{"compound": "a-Si25.6Mg19.3O24.2N30.8", "method": "r2SCAN+rVV10", "remark": "a learned potential made the glass", "ρ [g/cm^3]": 2.855, "Young's modulus [GPa]": 154.905, "avg. CN of cations": 4.268, "mean bond length ⟨d⟩ [angstrom]": 1.885, "formation energy per atom (E_form) [eV per atom]": -1.903}
{"compound": "monoclinic MnInF5", "space_group": "C2/c", "method": "HSE06", "calculated direct band gap [eV]": 3.74}
{"compound": "GaP (gallium phosphide)", "method": "PET-OMATPES (a learned potential that was trained on r2SCAN), at its own relaxed structure and not DFT's", "formation energy from the elements [eV per atom]": -0.52, "observed": "formation enthalpy = -103 kJ/mol (from red phosphorus, at 298 K, by solution calorimetry in liquid tin)"}
{"compound": "Tl2Hg2PdCl8", "space_group": "C2/m", "method": "r2SCAN with spin–orbit coupling", "remark": "The holes are so heavy that they may hop rather than move in bands, which the calculation assumes", "σ/τ at zero doping and T = 900 K [×10¹⁸ per Ω m s]": 0.00021}
{"compound": "rhombohedral Ba8As3PCl4", "space_group": "R-3m", "method": "r2SCAN+rVV10", "splitting of the top two valence bands [eV]": 0.00}
{"compound": "Y8GaTe4S3", "space_group": "R-3m", "system": "neutral Y vacancy (3-fold site), 32-atom cell, from the pure elements", "method": "HSE06", "remark": "doubtful: it includes the strain energy of another functional's geometry", "energy of formation [eV]": 1.32}
{"compound": "V2OF4", "space_group": "C2/c", "system": "at 300 K", "method": "r2SCAN+U", "κ_lat [W/(m·K)]": 8.4, "lattice thermal conductivity without isotope scattering [W/(m·K)]": 8.4, "κ_lat (grain size 100 nm) [W/(m·K)]": 5.9, "lattice thermal diffusivity [mm²/s]": 2.9, "volumetric heat capacity at constant volume [MJ/(m³ K)]": 2.87, "heat-capacity-weighted relative anharmonic linewidth (% of phonon frequency)": 1.6}
{"compound": "LaSc3Ga4", "space_group": "Pmma", "method": "r²SCAN", "average interband ε₂ between 800 and 2500 nm": 34}
{"compound": "amorphous lutetium hafnium aluminum oxide (Lu0.4Hf0.37Al0.23O1.685)", "method": "r2SCAN+rVV10", "remark": "a learned potential made the glass", "ρ [g/cm^3]": 8.247, "Young's modulus [GPa]": 132.364, "avg. CN of cations": 5.838, "mean bond length ⟨d⟩ [angstrom]": 2.110, "formation energy per atom (E_form) [eV per atom]": -3.641}
{"compound": "cubic Cs2GaVBr6", "space_group": "Fm-3m", "method": "r2SCAN+U+rVV10", "electron DOS effective mass [m_0]": 9.1, "effective DOS Nc (T = 300 K) [per cm³]": 6.9e+20, "separation between the lowest conduction band and the next one of the same spin [eV]": 0.99, "effective mass of holes [m_0]": 0.53, "valence-band density-of-states effective mass [m_0]": 0.93, "NV (300 K) [per cm³]": 2.3e+19}
{"compound": "HgZn2Cd2STe4", "space_group": "P1", "method": "B1WC", "calculated lowest direct bandgap [eV]": 1.281}
{"compound": "Sc2S3", "space_group": "P-1", "method": "r²SCAN", "ratio of bulk to shear moduli (K/G)": 1.54, "speed of sound (longitudinal) [km s⁻¹]": 6.44, "speed of sound (transverse waves) [km s⁻¹]": 3.80, "Debye velocity [km s⁻¹]": 4.21, "θD [K]": 451, "theoretical minimum κL [W/(m·K)]": 1.0}
{"compound": "tetragonal Li4CuZnGa2", "space_group": "P-4m2", "method": "r²SCAN", "unscreened intraband plasma energy [eV]": 7.36, "minimum unscreened ħω_p over polarizations [eV]": 7.11, "energy of the lowest-lying plasmon [eV]": 2.74, "transparency window width above the plasmon energy [eV]": 0.00, "−ε′/ε″ (633 nm)": 5.4, "solar absorptance of an opaque sample [%]": 19}
{"compound": "FeVF6", "space_group": "R-3", "method": "r2SCAN+U", "nearest-neighbour bond length d(V–F) [angstrom]": 1.93, "nearest-neighbour bond length d(Fe–F) [angstrom]": 1.94}
{"compound": "orthorhombic Sc3Fe2Si3", "space_group": "Cmcm", "system": "dilute As impurity", "method": "r²SCAN", "remark": "it replaces Si", "enthalpy of solution at saturation [eV]": 0.35, "volume change of the host lattice [Å³ per solute atom]": -0.2}
{"compound": "TaMnCoAl", "space_group": "F-43m", "system": "holes", "method": "HSE06 with spin–orbit coupling", "thermopower at 900 K for a doping level of 1e+18 cm⁻³ [uV/K]": 717, "thermopower at 900 K for a doping level of 1e+19 cm⁻³ [uV/K]": 528, "thermopower at 900 K for a doping level of 1e+20 cm⁻³ [uV/K]": 337, "thermopower at 900 K for a doping level of 1e+21 cm⁻³ [uV/K]": 185}
{"compound": "tetragonal ordered HgS0.8Se0.2", "space_group": "I4/mmm", "method": "PET-OMAD-S (machine-learned potential)", "formation energy from the elements [eV per atom]": -0.08}
{"compound": "Mo3Al4Ge2", "space_group": "C2", "method": "r²SCAN", "ε2 at 0.5 eV excluding the intraband (Drude) term": 25, "ε2 at 0.75 eV excluding the intraband (Drude) term": 24, "ε2 at 1 eV excluding the intraband (Drude) term": 28, "ε2 at 1.25 eV excluding the intraband (Drude) term": 21, "ε2 at 1.5 eV excluding the intraband (Drude) term": 18, "ε2 at 2 eV excluding the intraband (Drude) term": 16}
{"compound": "K2BaCe3O8", "space_group": "R3m", "method": "HSE06", "calculated band gap [eV]": 4.15}
{"compound": "Ba2Sr6RhPt", "space_group": "Fm-3m", "method": "r²SCAN", "site-resolved magnetic moment (Ba) [μ_B]": 0.18, "site-resolved magnetic moment (Rh) [μ_B]": 0.20, "site-resolved magnetic moment (Pt) [μ_B]": 0.06}
{"compound": "cubic Mg6PdO8", "space_group": "Fm-3m", "system": "at 300 K", "method": "r²SCAN", "κ_lat [W/(m·K)]": 17, "lattice thermal conductivity without isotope scattering [W/(m·K)]": 18, "κ_lat (grain size 100 nm) [W/(m·K)]": 10, "lattice thermal diffusivity [mm²/s]": 5.7, "volumetric heat capacity at constant volume [MJ/(m³ K)]": 3.05, "heat-capacity-weighted relative anharmonic linewidth (% of phonon frequency)": 0.91}
{"compound": "Ti2AlB6", "space_group": "P6/mmm", "method": "r²SCAN", "free-carrier plasma frequency [eV]": 4.39, "Fermi velocity vF (rms) [×10⁵ m/s]": 6.20, "resistivity–mean free path product (ρλ) [×10⁻¹⁶ Ω m²]": 16.5, "minimum unscreened plasma frequency [eV]": 4.15, "highest plasma frequency ωp in any direction [eV]": 4.50, "resistivity–mean free path product along the best axis [×10⁻¹⁶ Ω m²]": 15.1}
{"compound": "NiAs-type barium oxide", "system": "K_Ba defect", "method": "r2SCAN with HSE06 band edges", "(-/0) level's depth below the conduction band minimum [eV]": 3.37}
{"compound": "tetragonal Co3Pd5", "space_group": "P4/mmm", "method": "r²SCAN", "V/N [Å³ per atom]": 13.6}
{"compound": "rhombohedral PdAu2Sn3", "space_group": "R-3c", "method": "r²SCAN", "spectral reflectance R(λ) at 450 nm [%]": 70, "spectral reflectance R(λ) at 550 nm [%]": 77, "spectral reflectance R(λ) at 633 nm [%]": 76, "spectral reflectance R(λ) at 650 nm [%]": 75}
{"compound": "T′-neodymium cuprate", "space_group": "I4/mmm", "system": "at 300 K", "method": "r²SCAN", "frequency below which phonons contribute 50% of κL in 100 nm grains [cm-1]": 115, "frequency below which phonons contribute 90% of κL in 100 nm grains [cm-1]": 422}
{"compound": "PtVTe4", "space_group": "C2/m", "method": "r2SCAN+rVV10", "DOS at EF with SOC [per eV per atom]": 0.40}
{"compound": "monoclinic Ac2MgFeO6", "space_group": "C2/m", "method": "r2SCAN with spin–orbit coupling", "μ₀M_spin [T]": 0.37}
{"compound": "rhombohedral NiSc3O6", "space_group": "R-3", "method": "r2SCAN+U", "largest local moment [μ_B]": 1.65, "Js [T]": 0.10, "energy advantage of parallel spin alignment over the best alternative arrangement [meV per magnetic atom]": 2}
{"compound": "monoclinic Na2TlMnO4", "space_group": "P2/m", "method": "r2SCAN+U", "Néel temperature [K]": 45, "mean-field critical temperature [K]": 102, "paramagnetic Curie–Weiss temperature [K]": 73, "magnon bandwidth W [meV]": 26, "spin-wave velocity along the fastest direction [km s⁻¹]": 2.0, "velocity of the slowest spin waves [km s⁻¹]": 0.74}
{"compound": "orthorhombic CaZr4N6", "space_group": "Cmcm", "method": "r²SCAN", "formation energy from the elements [eV per atom]": -1.79}
{"compound": "σ-Ta2Al", "space_group": "P4_2/mnm", "system": "+1% uniaxial strain along [100]", "method": "EAM (force field)", "strain energy [meV atom⁻¹]": 0.833, "uniaxial stress (tension positive) [GPa]": 1.467}